First-principles data

At the r²SCAN level, the (01-12) surface of Ba3Rh2RuO9 [R3m] (ending in 2 O over BaO and, on the other side, ending in BaO over Rh) shows a mean surface energy of 1.12 J/m² and a mean tensile surface stress averaged over directions of 0.2 N/m. At the r²SCAN level, Zn$_6$NbSc$_2$ [P6/mmm] shows a permittivity at 633 nm (ε1) of -0.32 and a permittivity at 633 nm (ε2) of 15. At the r²SCAN+rVV10 level, PdLaBaS$_3$ [Cmcm] shows an electrons per atom (filled shells, Ba 5p) of 6.0, a band centre from the Fermi level (filled shells, Ba 5p) of -12.54 eV, an electrons per atom (filled shells, La 5d) of 1.9, an electrons per atom (filled shells, La 4f) of 0.2, a band centre from the Fermi level (filled shells, La 4f) of -1.49 eV and an electrons per atom (filled shells, Pd 4d) of 9.1. According to HSE06, Li$_4$RbCsAsP [Pmm2] has a lowest optical phonon at the zone centre (negative if imaginary) of 38.75 cm⁻¹. According to HISS, C$_6$H$_{15}$N$_3$O$_7$ [P2$_1$] (at p = 2 GPa) has a computed smallest direct gap of 6.245 eV. At the r²SCAN level, IrMgAs [P-62m] shows a field gradient Vzz (Mg) of 0.51 ×10²¹ V/m², a field gradient's asymmetry (Mg) of 0.42, a quadrupole coupling size (Mg) of 2.45 MHz and a highest NQR line (Mg) of 0.711 MHz. At the r²SCAN with HSE06 band edges level, a F vacancy (V$_{F}$) in ZnAgNaF$_4$ [Imma] (most favourable growth environment for this defect, position 8i, (x, y, z) = (0.23, 0.25, 0.04)) shows a formation energy with Fermi level at valence band top (charge +1) of -0.26 eV, a formation energy with Fermi level at valence band top (charge 0) of 2.85 eV and a formation energy with Fermi level at valence band top (charge -1) of 5.42 eV. At the r²SCAN level, Hf$_3$Y$_4$ [I4/mmm] shows a bulk modulus of 55 GPa. At the r²SCAN+rVV10 and HSE06 level, CoY$_6$Br$_{10}$ [P-1] shows a strongest infrared line of 249 cm-1, a strongest infrared line's intensity of 451 km/mol, a total infrared intensity of 2895 km/mol and a highest polar longitudinal frequency of 279 cm-1. At the r²SCAN+U shifted to the HSE06 gap level, SnMnGeO$_5$ [C2/c] shows an onset of direct absorption at 1 per μm of 4.25 eV, a computed onset above band gap of 1.01 eV, an onset of direct absorption at 10 per μm of 5.22 eV, a direct absorption at 589 nm of 0.00 per μm and an efficiency of an ideal solar cell 0.5 μm thick by direct absorption of 0.3 %. At the MS2 level, Rh$_3$Th [Pm-3m] shows a formation energy of -0.69 eV per atom. Measurements on it find a formation enthalpy of -321.7 kJ/mol (cubic, 298 K). According to GFN1-xTB (tight binding), Ga4NAs3 [Pmm2] has a volume of 20.7 Å³ per atom. At the r²SCAN level, Ga$_2$Zr [Imma] shows an elastic constant (C11) of 227 GPa, an elastic constant (C12) of 77.2 GPa, an elastic constant (C13) of 70.1 GPa, an elastic constant (C22) of 232 GPa, an elastic constant (C23) of 64.8 GPa and an elastic constant (C33) of 194 GPa. According to r²SCAN, GaMn$_4$V$_3$ [Pmmm] has a net magnetic moment of 0.53 μB per atom. According to r²SCAN+rVV10, ferroelectric orthorhombic HfO$_2$ (210) on a trigonal SiO$_2$ (10-10) substrate has a shortest distance across of 1.64 Å. According to PBEsol, cubic GaP (remark: without LO-TO splitting) has a highest zone-center phonon frequency of 357 cm⁻¹. As measured, it has a highest zone-centre phonon of 366 cm⁻¹ (300 K, infrared reflectivity). According to r²SCAN+rVV10 shifted to the HSE06 gap, AmCsI$_3$ [Cmcm] has a refractive index at long wavelengths of 1.97, an electronic permittivity of 3.90, a refractive index at 589 nm of 2.20, a birefringence at long wavelengths of 0.085, a birefringence at 589 nm of 0.402 and an onset of direct absorption at 1 per μm of 2.14 eV. According to r²SCAN, GaAg$_2$NaF$_6$ [P2$_1$/c] has a field gradient Vzz (Na) of 0.20 ×10²¹ V/m², a field gradient's asymmetry (Na) of 0.89, a quadrupole coupling size (Na) of 0.506 MHz, a highest NQR line (Na) of 0.285 MHz, a field gradient Vzz (Ag) of -2.81 ×10²¹ V/m² and a field gradient's asymmetry (Ag) of 0.17. According to HSE06 + SOC, the interface of Al$_x$Ga$_{1-x}$As (x = 0.1875) with AlP$_{1-x}$Sb$_x$ (x = 0.375) grown on GaAs(001) has an electron barrier from the first layer into the second of -0.166 eV, a hole barrier from the first layer into the second of -0.070 eV, a computed first layer's gap of 1.534 eV and a computed second layer's gap of 1.298 eV. At the r²SCAN+U+rVV10 level, RbMnBrCl2 [R-3m] shows a field gradient Vzz (Br) of 19.8 ×10²¹ V/m², a field gradient's asymmetry (Br) of 0.07, a quadrupole coupling size (Br) of 148 MHz, a highest NQR line (Br) of 74.0 MHz, a field gradient Vzz (Cl) of -5.37 ×10²¹ V/m² and a field gradient's asymmetry (Cl) of 0.63. According to r²SCAN, Fe$_4$ZrGe$_2$ [Pnnm] has a states at the Fermi level of 0.43 per eV per atom. At the r²SCAN level, AgCu2GeSe4 [I-42m] shows a unscreened plasma energy of free electrons of 2.56 eV, a least unscreened plasma energy over polarisations of 2.50 eV, a lowest plasmon of 16.17 eV, a sunlight absorbed by an opaque piece of 70 %, a daylight through a 10 nm film of 63 % and a width of hyperbolic range of 0.00 eV. At the r²SCAN level, RuLu$_3$O$_7$ [Amm2] (at a temperature of 600 K) shows a lattice thermal conductivity of 1.9 W/(m K), an isotopically pure lattice thermal conductivity of 1.9 W/(m K), a lattice thermal conductivity in 100 nm grains of 1.7 W/(m K), a lattice thermal diffusivity of 0.61 mm²/s, an isochoric heat capacity of 3.16 MJ/(m³ K) and a heat capacity weighted anharmonic linewidth percent of frequency of 7.2. According to r²SCAN, Li2CuRuF8 [Cmmm] has an electron mass (along b) of 19 m_e and an electron mass (along a) of 20 m_e.